DFT results

According to DFT-LDA, rutile-type RuO<sub>2</sub> has a density of states within about 0.2 eV of the Fermi level of 0.618 states/eV per atom.
At the mTASK level, the Sc<sub>3</sub>Se<sub>2</sub>S<sub>2</sub> (001) surface (space group C2/m) (6.4 Å thick) shows a density of states within about 0.2 eV of the Fermi level of 0.363 states/eV per atom.
According to GGA-PBEsol, LiAl<sub>3</sub> (space group Cmmm) (lattice fixed to that of ZnAl<sub>3</sub>) has a density of states within about 0.2 eV of the Fermi level of 0.389 states/eV per atom, a mean Fermi velocity of 10.71 10⁵ m/s, a Drude plasma energy (mean over directions) of 9.634 eV and a resistivity times mean free path, ρλ (mean over directions) of 6.644 10⁻¹⁶ Ω m².
According to TPSS, VNbWRu3 (space group P4mm) (+1.6% biaxial strain in the (001) plane) has a density of states within about 0.2 eV of the Fermi level of 0.940 states/eV per atom.
At the GGA-PBEsol level, γ′-Ni<sub>3</sub>Al (space group Pm-3m) (-2% (001) biaxial strain) shows a density of states within about 0.2 eV of the Fermi level of 0.928 states/eV per atom, a mean Fermi velocity of 2.340 10⁵ m/s, a spin polarisation near the Fermi level of -33.37 %, a largest spin moment on one atom of 0.229 μB, an energy relative to the unstrained cell of 7.033 meV/atom and a mean in-plane stress, positive in tension of -5.238 GPa. In the lab, unstrained Ni3Al (cubic Cu3Au type (L1_2), Pm-3m) shows an ordered moment of 0.075 μB (for Ni, magnetisation).
At the r2SCAN meta-GGA level, HfTa<sub>3</sub>Rh<sub>4</sub> (space group Cm) (-0.8% (001) biaxial strain) shows a density of states within about 0.2 eV of the Fermi level of 0.731 states/eV per atom.
According to r²SCAN+SOC, Mg<sub>6</sub>GaAl (space group P4/mmm) (remark: doubtful: the k-mesh, or the interpolation on it, may be too coarse) has a density of states within about 0.2 eV of the Fermi level of 0.370 states/eV per atom.
At the r2SCAN meta-GGA level, Hf<sub>2</sub>MnAu (space group P4/mmm) shows a density of states within about 0.2 eV of the Fermi level of 0.690 states/eV per atom and a mean Fermi velocity of 3.704 10⁵ m/s.
At the r²SCAN+rVV10 level, Zr3Se2Te4 (space group P-3m1) (-2.25% biaxial strain in the (0001) plane, other dimensions held) shows a density of states within about 0.2 eV of the Fermi level of 0.261 states/eV per atom, an energy relative to the unstrained cell of 9.597 meV/atom and a mean in-plane stress, positive in tension of -2.337 GPa.
According to GGA-PBEsol, Ag2NiAl4 (space group R-3m) has a density of states within about 0.2 eV of the Fermi level of 0.283 states/eV per atom, a shear modulus (Hill average) of 34.85 GPa, a Young's modulus (Hill average) of 94.89 GPa, an elastic constant C11 of 174.8 GPa, an elastic constant C12 of 98.28 GPa and an elastic constant C13 of 71.00 GPa.
At the r2SCAN meta-GGA level, Pt<sub>5</sub>CdP (space group P4/mmm) shows a density of states within about 0.2 eV of the Fermi level of 0.403 states/eV per atom.
At the BEEF-vdW level, MgZr<sub>4</sub>N<sub>5</sub> (space group Immm) (+3% (001) biaxial strain) shows a density of states within about 0.2 eV of the Fermi level of 0.270 states/eV per atom, an energy relative to the unstrained cell of 29.97 meV/atom and a mean in-plane stress, positive in tension of 13.04 GPa.
At the PBEsol+SOC level, U2NiZnSn2 (space group P-6m2) (+1% biaxial strain in the (0001) plane) shows a density of states within about 0.2 eV of the Fermi level of 1.585 states/eV per atom, a largest spin moment on one atom of 2.098 μB and a largest orbital moment on one atom, in size of 1.057 μB.
At the MGGAC level, KBaAgVSe<sub>4</sub> (space group I-4) shows a density of states within about 0.2 eV of the Fermi level of 0.144 states/eV per atom, a spin polarisation near the Fermi level of 97.72 % and a largest spin moment on one atom of 1.239 μB.
At the GGA-PBEsol level, LiBeP (space group P-6m2) shows a density of states within about 0.2 eV of the Fermi level of 0.181 states/eV per atom and a mean Fermi velocity of 12.09 10⁵ m/s.
According to AM05, GaAl<sub>3</sub>N<sub>2</sub>As<sub>2</sub> (space group Cm) ((010) biaxial strain, ε<sub>∥</sub> = -1.5%, ε<sub>⊥</sub> = 0) has a density of states within about 0.2 eV of the Fermi level of 0.029 states/eV per atom.